Computed values

We ran GGA-PBEsol on Fe4WNb(10-10) surface [P6_3mc] and found that its work function is 4.41 eV.

We ran r²SCAN on Ho2SrO4 [Pnma] (remark: 4f levels left out) and found that its E_above_hull is 0.0 meV per atom and its ρ_calc is 7.95 g/cc.

When IrTiGe [P-6m2] is calculated with PBEsol+DMFT, the theoretical bandgap energy is 0.00 eV. In experiments on IrTiGe (Pnma), the band gap is 0 eV (a metal, no gap).

When chalcopyrite-type SnZnSb2 is calculated with r²SCAN, the ρ_calc is 5.62 g/cc, the E_compound − E_competing phases is -39 meV per atom and the cohesive energy is 2.55 eV atom⁻¹. Experiment gives SnZnSb2 (I-42d) a density of 5.752 g/cm³ (chalcopyrite, X-ray).

When Ag on Zn's site next to Cl on O's site in wurtzite ZnO [P63mc] is calculated with HSE, the total magnetization for charge state q = +1 is 1 Bohr magnetons and the total magnetization for charge state q = 0 is 0 Bohr magnetons.

When defect pyrochlore AgSbO3 is calculated with PBE0, the formation energy is -1.04 eV atom⁻¹.

We ran r²SCAN on Cu2Er2O5 [Pna2_1] (remark: 4f levels left out) and found that its E_above_hull is 30 meV per atom, its ρ_calc is 7.86 g/cc and its total mag. moment w/o 4f contribution is 0.00 μB per formula unit.

When In2ZnMgSr [I4mm] is calculated with r²SCAN, the mean atoms-in-molecules (AIM) basin volume for Sr is 21.9 Å^3, the mean atoms-in-molecules (AIM) basin volume for Mg is 10.7 Å^3, the mean atoms-in-molecules (AIM) basin volume for Zn is 28.6 Å^3 and the mean atoms-in-molecules (AIM) basin volume for In is 33.7 Å^3.

When C11H15ClN4O2 [P-1] is calculated with r²SCAN+SOC, the valence-band spin-splitting energy is 0.00 meV, the valence-band spin-splitting strength α_v is 0.00 eV Å, the spin-orbit-induced spin splitting in the conduction band is 0.00 meV and the conduction-band spin-splitting coefficient α is 0.00 eV Å.

We ran r²SCAN on Ti3NbZn8 [P3m1] (remark: metallic, and in good metals electrons carry most of the heat) and found that its Pugh ratio (K/G) is 1.58, its longitudinal sound velocity is 5.72 km s⁻¹, its transverse elastic wave velocity v_t is 3.35 km s⁻¹, its mean sound velocity v_m is 3.71 km s⁻¹, its Debye temperature is 451 K and its κ_ph,min is 1.1 W/m-K.

We ran r²SCAN+rVV10 on amorphous Ge0.34Te0.26Se0.3S0.1 (remark: a learned potential made the glass; this method failed its lab check; its conductivities tend to be low) and found that its Allen-Feldman thermal conductivity at 300 K is 0.143 W/m-K and its D_th at 300 K is 0.112 mm²/s.

We ran r²SCAN on Y3NS2 [P-3m1] and found that its number of electrons in occupied 4d states per Y atom is 1.8, its centre of gravity of the occupied Y 4d states with respect to the Fermi energy is -3.63 eV, its number of electrons in occupied 2p states per N atom is 4.2, its centre of gravity of the occupied N 2p states with respect to the Fermi energy is -3.77 eV, its number of electrons in occupied 3p states per S atom is 4.6 and its centre of gravity of the occupied S 3p states with respect to the Fermi energy is -5.39 eV.

When Ag2YAsSe4 [P2/m] is calculated with r²SCAN shifted to the HSE06 gap, the static refractive index n(0) is 3.92, the ε_∞ is 15.4, the 589 nm refractive index is 5.54, the optical anisotropy Δn in the long-wavelength limit is 0.374, the birefringence (λ = 589 nm) is 1.186 and the direct-transition absorption onset at α = 1 × 10⁴ cm⁻¹ is 1.04 eV.

When PdRhY2 [P4/mmm] is calculated with r²SCAN (remark: metallic, and in good metals electrons carry most of the heat), the κ_e (Wiedemann–Franz, 300 K) is 68 W/m-K, the Pugh ratio (K/G) is 4.22, the longitudinal sound velocity is 4.23 km s⁻¹, the transverse elastic wave velocity v_t is 1.80 km s⁻¹, the mean sound velocity v_m is 2.03 km s⁻¹, the Debye temperature is 220 K and the κ_ph,min is 0.58 W/m-K.

We ran r²SCAN+U on Cu2Sr2TeO6Br2 [P2_1/c] and found that its mean atomic volume is 17.8 Å^3/atom. Measurements on it find a volume of 17.55 Å³/atom (291 K, diffraction).

We ran r²SCAN0 on Rb2SiH6 [Fm-3m] and found that its mean atomic volume is 14.6 Å^3/atom.